First-principles data

Q: What does SG4 give for At2 Cs2 O1 Rb2 [I4/mmm]?
A: The incompressibility is 9 GPa.

Task: estimate the r2SCAN result for YTiMnGe2 [I-4m2].
Answer: incompressibility 89 GPa

Q: What does r2SCAN give for Sr2PdGa7 [P-4m2]?
A: The incompressibility is 63 GPa.

Task: estimate the r2SCAN result for TiVSn [I4/mmm].
Answer: incompressibility 106 GPa

Q: What does r2SCAN give for N2 S1 Te2 Y4 [C2/m]?
A: The incompressibility is 68 GPa.

Task: estimate the r2SCAN result for wurtzite MgSe.
Answer: incompressibility 50 GPa
As measured, MgSe (Fm-3m) has a bulk modulus of 62.8 GPa (powder, energy-dispersive X-ray diffraction under pressure).

Task: estimate the SevenNet-0 (machine-learned potential) result for Al1 As4 In4 P1 [Imm2].
Answer: incompressibility 50 GPa

Task: estimate the r2SCAN+U result for Fe2 O5 Sr2 [Pbam].
Answer: incompressibility 123 GPa

Q: What does r2SCAN give for TaNb8 [I4/mmm]?
A: The incompressibility is 178 GPa.

Task: estimate the r2SCAN result for C1 V3 [Pmmn].
Answer: incompressibility 219 GPa

Task: estimate the r2SCAN result for B2 Hf1 Ir2 [Cc].
Answer: incompressibility 277 GPa

Q: What does r2SCAN give for Ga1 La1 Rh1 [P-62m]?
A: The incompressibility is 93 GPa.